Calculated properties

Q: What does PBEsol give for alpha-boron (space group R3̄m) (at p = 10 GPa)?
A: The change in volume is -4.117 %.

Q: What does HSE06 with spin-orbit coupling give for vacancy-ordered double perovskite cesium hexabromopalladate(IV)?
A: The excess of the least direct gap over the band gap with spin-orbit coupling in HSE06 is 0.10 eV.

Task: estimate the PBEsol result for wurtzite zinc sulfide (space group P6₃mc) (+1.5% (0001) biaxial strain).
Answer: volume 19.6 Å³/atom
In experiments on unstrained ZnS (P63mc), the volume is 19.81 Å³/atom (diffraction).

Task: estimate the a fit to the RPA's screening (on r²SCAN's bands) result for Cs₂NaGaSb₂ (space group Ibam).
Answer: inverse range of the screening 1.08 Å⁻¹

Task: estimate the PBEsol result for IrCu2 (space group I4/mmm).
Answer: elastic Debye temperature 340.5 K

Q: What does r2SCAN give for Cu2CdTiTe4 (space group P-42m)?
A: The volume is 29.4 Å³/atom.

Task: estimate the PBEsol result for rutile magnesium fluoride (-1.5% [100] uniaxial strain).
Answer: static permittivity 5.3
Measurements on unstrained MgF2 (P42/mnm) find a static permittivity of 5.1.

Task: estimate the HSE06@PBE result for 3C-silicon carbide (space group F4̄3m).
Answer: theoretical band gap 2.27 eV
Measurements on SiC (F-43m) find a band gap of 2.42 eV (2 K).